First-principles data

When Pa7As in Fm-3m is calculated with PET-OMat, quasi-harmonic to first order, on a structure that the potential relaxed and DFT didn't, the orientationally averaged coefficient of linear thermal expansion α at 300 K from a machine-learned interatomic potential is 1.7 ×10⁻⁶ K⁻¹, the average linear CTE (300–1000 K, MLIP) is 1.7 ×10⁻⁶ K⁻¹, the thermodynamic Grüneisen parameter at 300 K computed with a machine-learned interatomic potential is 0.28, the αV KT (300 K, ML potential) is 0.48 MPa/K, the axial thermal expansivity along a at T = 300 K using a machine-learned force field is 1.7 ×10⁻⁶ K⁻¹ and the linear thermal expansion coefficient along the b axis at 300 K from a machine-learned potential is 1.7 ×10⁻⁶ K⁻¹. We ran GGA-PBE on Na4CoSn2 in C2/m and found that its maximum local spin moment is 1.470 Bohr magnetons. We ran GGA-PBEsol on ZnMgSe2 in P3m1 (ε_biax = +1% in the (0001) plane) and found that its a-axis length is 4.126 Å, its lattice parameter c is 6.659 Å, its ρ_calc is 4.187 g/cm^3, its mean nearest-neighbor separation is 2.483 Å, its smallest first-neighbour distance of zinc is 2.447 Å and its longest Zn–X distance (X = first-shell neighbor) is 2.498 Å. We ran r²SCAN on TlBiO3 in R-3 and found that its Tl s character of the valence band edge is 39 %. We ran GGA-PBE on AlGa3Zr in P4/mmm and found that its atomic volume is 18.1 A^3/atom. We ran r²SCAN on PtCs2P2 in Cmcm and found that its ρ_calc is 5.37 g/cm^3 and its energy of cohesion is 3.45 eV/atom. We ran r²SCAN on MgCu2-type Al2La and found that its ρ_calc is 4.79 g/cm^3, its decomposition energy (negative if stable) is -62 meV per atom, its energy of cohesion is 4.25 eV/atom and its density of states at the Fermi level is 0.61 per eV per atom. Experimentally, it has a density of 4.74 g/cm³ (X-ray density). When RuB2 in Fddd is calculated with r²SCAN, the calculated energy band gap is 0.00 eV. Experiment gives RuB2 (orthorhombic layered, puckered boron honeycomb, Pmmn) a band gap of 0 eV (metallic, no gap). We ran r²SCAN on ilmenite AgSbO3 in R-3 and found that its enthalpy of formation is -1.13 eV/atom. We ran SevenNet-l3i5+D3(BJ) (machine-learned potential) on a 2D form of MoSeTe (bilayer, parallel stacking, Se over Te) and found that its interlayer binding energy of the bilayer is 0.456 J/m². We ran PBE+D3(BJ) on a sheet of CdSnS3 in R3m (2 layers) and found that its energy of cleavage is 0.48 J/m². We ran r2SCAN+rVV10 on Hg2LaKSe4 in P-3m1 and found that its enthalpy of formation is -1.11 eV/atom. When YLiTe2 in C2/m is calculated with HSE, the calculated min. direct gap is 1.85 eV, the ρ_calc is 4.70 g/cm^3 and the decomposition energy (negative if stable) is 9 meV per atom. We ran r²SCAN on Ni8MnY3 in R-3m and found that its calculated energy band gap is 0.00 eV. We ran SevenNet-0 (machine-learned potential) on PdAuInGe in P3m1 (remark: doubtful: it relaxed to a cell whose proportions differ from the given one's by over 8%) and found that its lowest zone-center optical phonon frequency (negative if imaginary) is 57.85 1/cm. When BeCdSiTe4 in I-4 is calculated with HSE06+D3, the calculated energy band gap is 1.43 eV. We ran vdW-DF2 on tetragonal BaO2 (ε_biax = -2.4% in the (001) plane) and found that its lowest zone-center optical phonon frequency (negative if imaginary) is 142.5 1/cm. We ran GW (G₀W₀@PBEsol) on antifluorite Na2Se and found that its calculated direct band gap is 3.565 eV. When InYO3 in R3c is calculated with r2SCAN, of the electrons alone, at long wavelengths, the refr. index is 2.027 and the double refraction is 0.049. We ran r2SCAN+rVV10 on TlCsBr2 in Amm2 and found that its enthalpy of formation is -1.47 eV/atom. When GaInN2 in P-4m2 (ε_biax = -1% in the (110) plane) is calculated with SevenNet-l3i5+D3(BJ) (machine-learned potential), the strain energy is 1.431 meV per atom and the avg. in-plane stress (+ = tension) is -1.707 GPa. When Co2S3 in Pbcn is calculated with GGA-PBE, the atomic volume is 13.6 A^3/atom. We ran PBEsol+DMFT at 600 K on trirutile Cr2TeO6 and found that its relative DMFT spectral weight of the magnetic ions at the poorer gap edge (taken as 0 for no gap or a gap set by a wide band) is 51 % and its mean persistent Cr moment (DMFT) is 2.9 Bohr magnetons. When hcp Os (under 3 GPa pressure) is calculated with r²SCAN, the ab-plane electron-phonon resistivity at 300 K is 8.267 μΩ cm, the phonon-limited resistivity along the c axis at 300 K is 5.494 μΩ cm, the electron-phonon interaction constant lambda is 0.429 and the electron MFP at 300 K is 8.536 nm. Experimentally, Os (P63/mmc) has an electron–phonon coupling constant of 0.382 (by McMillan's formula, from measured Tc and Debye temperature, Coulomb pseudopotential 0.122, McMillan equation). Experimentally, Os (P63/mmc) at ambient pressure has a resistivity of 8.1 μΩ cm (polycrystal, 273 K, handbook value). Experimentally, Os (hcp, P63/mmc) at ambient pressure has a resistivity of 9.1 μΩ cm (polycrystal, 295 K). When NbPd2 in Immm is calculated with r2SCAN+rVV10, the ħω_p (largest principal component) is 7.19 eV and the ħω_p,max − ħω_p,min is 2.69 eV. When NiFe2Cr3C in Fd-3m is calculated with GGA-PBE, the enthalpy of formation is 0.11 eV/atom. We ran r2SCAN with the coupling to phonons on RuRhAs2 in Pmn21 and found that its Sommerfeld constant γ from r2SCAN is 3.50 mJ/(mol K²). We ran GGA-PBEsol on TiSiO4 in I-4m2 (+2.4% uniaxial strain parallel to [110]) and found that its average lateral strain is -0.792 %. We ran r2SCAN+rVV10 on Mn3ScO5H in C2/m and found that its atomic volume is 11.6 A^3/atom. We ran GGA-PBE on hcp Ti and found that its atomic volume is 17.4 A^3/atom. Measurements on it find a volume of 17.64 Å³/atom (diffraction). When vacancy-ordered double perovskite ZrCs2Cl6 is calculated with HSE06+D3, the atomic volume is 30.3 A^3/atom. Measurements on it find a volume of 31.31 Å³/atom (diffraction). When CuYS2 in Pnma is calculated with HSE, the calculated min. direct gap is 2.73 eV.